{"compound": "EuHBr", "space_group": "P4/nmm", "system": "at 300 K", "method": "r²SCAN", "frequency below which heat is carried (50%) [cm-1]": 66, "frequency below which heat is carried (90%) [cm-1]": 106}
{"compound": "KPrTiO4", "space_group": "P4/nmm", "method": "r²SCAN", "mean Bader charge (K) [e]": 0.84, "mean Bader charge (Pr) [e]": 2.18, "mean Bader charge (Ti) [e]": 2.27, "mean Bader charge (O) [e]": -1.32}
{"compound": "Pmn21 Cu2ZnSiS4(010) on P4/nmm BaHCl(001)", "method": "r²SCAN+rVV10 with HSE06 band edges", "valence offset (film less substrate) [eV]": 0.717, "conduction offset (film less substrate) [eV]": -1.02}
{"compound": "Sr5Au2O8", "space_group": "I4/mmm, no. 139", "method": "r²SCAN", "shear modulus [GPa]": 40.6, "Young's modulus [GPa]": 108, "Poisson ratio": 0.32, "density [g/cm³]": 7.07, "hydrostatic bulk modulus [GPa]": 101, "universal anisotropy index": 2.7}
{"compound": "PdPtAu", "space_group": "C2/m, no. 12", "method": "r²SCAN", "plasma frequency [eV]": 4.77, "rms Fermi velocity [×10⁵ m/s]": 3.97, "resistivity times mean free path [×10⁻¹⁶ Ω m²]": 10.6, "lowest plasma frequency [eV]": 3.84, "highest plasma frequency [eV]": 5.33, "resistivity times mean free path along best axis [×10⁻¹⁶ Ω m²]": 8.39}
{"compound": "ZnAu2F8", "space_group": "P21/c, no. 14", "system": "substitutional Cl impurity at the F site (ClF), 4e site, x = 0.44, y = 0.7, z = 0.28, in the growth limit that most favours the defect", "method": "r²SCAN with HSE06 band edges", "formation energy with Fermi level in mid gap [eV]": 1.11}
{"compound": "TlCu2SnF8", "space_group": "P-1, no. 2", "method": "r²SCAN+U", "states at the Fermi level [per eV per atom]": 0.37}
{"compound": "elpasolite Cs2AgBiCl6", "system": "-1.6% equibiaxial strain in (001)", "method": "PBEsol", "volume [Å³/atom]": 29.9, "observed": "unstrained Cs2AgBiCl6 (Fm-3m): volume 31.43 Å³/atom (293 K, diffraction)"}
{"compound": "KScSnS3", "space_group": "P21/m, no. 11", "method": "r²SCAN+rVV10", "net moment [μB/atom]": 0.00}
{"compound": "Ti2AuZn", "space_group": "I4/mmm, no. 139", "method": "PET-OMat-S (machine-learned potential)", "lowest optical phonon at the zone centre (negative if imaginary) [cm⁻¹]": 117.5}
{"compound": "Ta4S", "space_group": "P4/nmm, no. 129", "method": "r²SCAN+rVV10", "exfoliation energy [meV/Å²]": 42.9, "exfoliation energy without the dispersion term [meV/Å²]": 12.1}
{"compound": "K2CaYbBi2", "space_group": "P-4m2", "method": "HSE06", "computed least direct gap [eV]": 1.44, "computed band gap with spin-orbit coupling [eV]": 0.86, "computed least direct gap with spin-orbit coupling [eV]": 0.89}
{"compound": "rock-salt BaO", "space_group": "Fm-3m, no. 225", "system": "substitutional N impurity at the O site (NO)", "method": "r²SCAN with HSE06 band edges", "zero phonon line (hole capture at charge -1) [eV]": 2.20, "relaxation energy (hole capture at charge -1) [eV]": 0.75, "mean phonon energy (hole capture at charge -1) [meV]": 33, "lower bound on the Huang Rhys factor (hole capture at charge -1)": 22.8, "classical barrier to nonradiative capture (hole capture at charge -1) [eV]": 0.70, "emission peak if radiative (hole capture at charge -1) [eV]": 1.45}
{"compound": "In8TcAs7S32", "space_group": "I-4, no. 82", "method": "r²SCAN", "density [g/cm³]": 3.36, "energy above competing phases [meV/atom]": 107, "cohesive energy [eV/atom]": 3.24}
{"compound": "CaY3", "space_group": "P-6m2, no. 187", "method": "r²SCAN", "resistivity times mean free path, ρλ (in the basal plane) [10⁻¹⁶ Ω m²]": 30.71, "resistivity times mean free path, ρλ (along c) [10⁻¹⁶ Ω m²]": 71.68}
{"compound": "4Hb-TaSe2", "space_group": "P63/mmc", "system": "S substituting for Se (site 2 of 2), 1 in 32", "method": "r²SCAN+D3(BJ)", "lattice constant a [Å]": 3.465, "lattice constant c [Å]": 25.16, "change in volume per atom [%]": -0.327}
{"compound": "FePdAu", "space_group": "C2/m, no. 12", "method": "r²SCAN", "magnetisation [T]": 0.92, "spin polarisation at Fermi level [%]": -42}
{"compound": "CaMnF4", "space_group": "P4/nbm, no. 125", "method": "r²SCAN+U shifted to the HSE06 gap", "refractive index at long wavelengths": 1.50, "electronic permittivity": 2.24, "refractive index at 589 nm": 1.50, "birefringence at long wavelengths": 0.003, "birefringence at 589 nm": 0.003, "Abbe number": 86}
{"compound": "BaP10", "space_group": "Cmc21, no. 36", "system": "Ba vacancy defect (VBa)", "method": "HSE06", "remark": "further charges may be stable", "transition level above valence band (-1/-2) [eV]": 0.59, "transition level below conduction band (-1/-2) [eV]": 1.36}
{"compound": "amorphous Ge33Sb26Te30S11", "method": "r²SCAN with HSE06's shift", "remark": "a learned potential made the glass; this method failed a lab check: Tauc gap, between like materials", "computed Tauc gap [eV]": 0.330}
{"compound": "Ni9In2Sb", "space_group": "P-3m1, no. 164", "method": "HSE06", "remark": "doubtful: the cell isn't fully relaxed", "net moment [μB/atom]": 0.42}
{"compound": "C3H6LiO7P", "space_group": "P-1, no. 2", "method": "r²SCAN+rVV10", "shear modulus [GPa]": 12.1, "Young's modulus [GPa]": 30.1, "Poisson ratio": 0.24, "density [g/cm³]": 1.93, "hydrostatic bulk modulus [GPa]": 16.6, "universal anisotropy index": 1.6}
{"compound": "CoCrO4", "space_group": "Cmcm", "method": "r²SCAN+U", "Neel temperature [K]": 10, "mean field temperature [K]": 35, "Curie Weiss temperature [K]": -11, "magnon bandwidth [meV]": 6.6, "fastest magnon speed [km/s]": 2.2, "observed": "CoCrO4 (phase not stated): Néel temperature 14 K"}
{"compound": "cubic Zr3N4", "system": "-1% equibiaxial strain in (001)", "method": "WC", "computed smallest direct gap [eV]": 0.581, "observed": "unstrained Zr3N4 (cubic (c-Zr3N4), I-43d): band gap 1.6 eV"}
{"compound": "CsLiBa2I6", "space_group": "R3, no. 146", "method": "r²SCAN+rVV10", "energy above hull [meV/atom]": 119, "cohesive energy [eV/atom]": 3.34, "density [g/cm³]": 3.99, "formation energy with spin-orbit coupling [eV/atom]": -1.770}
{"compound": "CsCuZrS3", "space_group": "Cmcm, no. 63", "method": "HSE06", "computed least direct gap [eV]": 1.52, "computed band gap with spin-orbit coupling [eV]": 1.52, "observed": "band gap 1.42 eV (diffuse reflectance)"}
{"compound": "SrSeO3", "space_group": "Pnma, no. 62", "system": "electron transport", "method": "HSE06 + spin-orbit coupling", "highest power factor over relaxation time (300 K) [×10¹⁰ W/(m K² s)]": 16, "highest power factor over relaxation time (600 K) [×10¹⁰ W/(m K² s)]": 27, "highest power factor over relaxation time (900 K) [×10¹⁰ W/(m K² s)]": 34}
{"compound": "RbAgTc2O8", "space_group": "C2/m", "method": "r²SCAN", "hole mass (along b) [m_e]": 2.3, "hole mass (at 5° from c) [m_e]": 48}
{"compound": "C16H28N10NiO10", "space_group": "P-1, no. 2", "method": "r²SCAN+rVV10", "volume [Å³/atom]": 8.7}
{"compound": "MgNi4O5(O2)2", "space_group": "P2/c, no. 13", "method": "r²SCAN+U", "field gradient Vzz (Mg) [×10²¹ V/m²]": -1.40, "field gradient's asymmetry (Mg)": 0.52, "quadrupole coupling size (Mg) [MHz]": 6.76, "highest NQR line (Mg) [MHz]": 1.93}
{"compound": "KLi2Sb", "system": "slab cut parallel to the (010) plane, ~14 Å thick, indexed on the ordered crystal's axes, outermost Li replaced by In", "method": "PBEsol", "electron affinity [eV]": 3.45}
{"compound": "CaV3O(PO4)3", "space_group": "P21, no. 4", "method": "r²SCAN+U", "net moment [μB/atom]": 0.30}